ZrZnAl2 (I4/mmm) by r2SCAN meta-GGA → density 5.23 g/cm³, energy relative to competing phases -17 meV atom⁻¹, cohesive energy of the solid 4.10 eV per atom, D(EF) 0.23 per eV per atom
yttrium trichloride (P6_3/mcm) by r2SCAN+rVV10 → density 2.69 g/cm³, cohesive energy of the solid 4.66 eV per atom; vs measured: YCl3 (C2/m): cohesive energy 4.64 eV per atom (heats of formation); YCl3 (monoclinic, C2/m): density 2.61 g/cm³ (298 K, X-ray density)
KDyS2 (R-3m) by vdW-DF3-opt2 → formation energy per atom -2.0 eV per atom
BaPbTi2O6 (Pmm2) by r2SCAN meta-GGA → formation energy per atom -3.0 eV per atom
WOS2 (C222_1) by r2SCAN+D4 → average volume per atom 23 A^3/atom
lithium iron dioxide (P4_12_12) by r2SCAN+U → density 3.42 g/cm³, energy relative to competing phases 26 meV atom⁻¹; vs measured: LiFeO2 (cubic, Fm-3m): density 4.368 g/cm³ (single crystal)
graphite (carbon) (P6_3/mmc) by DFT-LDA → average volume per atom 9 A^3/atom; vs measured: volume 8.82 Å³/atom (diffraction)
Zr5Pb3O (P63/mcm) by DFT (PBEsol) → magnetic moment 0.0 μ_B/atom
AlBN2 (P-4m2) by HSE06@PBE → theoretical Eg 4.5 eV
BaSn3 (P6_3/mmc) by r2SCAN meta-GGA → magnetic moment 0.0 μ_B/atom
Ga5P2As2Sb (I-4m2) by PW91 (remark: doubtful: it includes the strain energy of another functional's geometry) → formation energy per atom -0.3 eV per atom
Ce3Mn2N6 (I4/mmm) by DFT (PBEsol) → Hubbard-I promotion energy of an f electron into empty conduction states 0.8 eV
V5B3C (Cmcm) by r2SCAN meta-GGA → density 5.73 g/cm³, energy relative to competing phases 91 meV atom⁻¹, cohesive energy of the solid 6.22 eV per atom, D(EF) 0.44 per eV per atom
lanthanum monoiodide (Fm-3m) by r2SCAN+rVV10 → formation energy per atom -1.1 eV per atom
La4RhGe2 (I-42d) by r2SCAN meta-GGA → average volume per atom 28 A^3/atom
TiBr3, sheet by r2SCAN+rVV10 → largest single-site spin moment (m_max) 0.899 μB
Zr2Zn (I4/mmm) by DFT (PBEsol) → theoretical Eg 0.0 eV
copper trifluoride (R-3c) by r2SCAN+rVV10 → maximum local magnetic moment 1.14 μB, volume magnetization μ0M 0.00 T, energy advantage of parallel spin alignment over the best alternative arrangement -142.3 meV per magnetic atom
Ge, doped with 10^20.25 cm⁻³ Ga, grown at 600 °C by VASP (PBEsol with hybrid band edges) → log10 of the hole concentration in cm⁻³ 20.25
LuPt2Ga (Cmcm) by r2SCAN meta-GGA → density 15.12 g/cm³, energy relative to competing phases 9 meV atom⁻¹, cohesive energy of the solid 5.76 eV per atom, D(EF) 0.46 per eV per atom
dilithium phosphate (Pmn2_1) by r2SCAN meta-GGA → dh 10.6 pC/N, minimum principal converse piezoelectric coefficient d with the field along the polar axis -6.7 pC/N, highest piezoelectric charge constant in shear 22.6 pC/N, max. thickness-shear k² 17.8 %
Ba2MnScO5 (Pbam) by HSE06 hybrid DFT → HSE06 band gap reduction on ferromagnetic spin alignment 0.55 eV, HSE06 energy gap of the FM spin configuration 2.70 eV
Ta3V2WSi (Cmm2) by r2SCAN meta-GGA → average volume per atom 16 A^3/atom
disodium acetylide (Cmce) by r2SCAN meta-GGA → average volume per atom 18 A^3/atom; vs measured: Na2C2 (I41/acd): volume 18.01 Å³/atom (diffraction)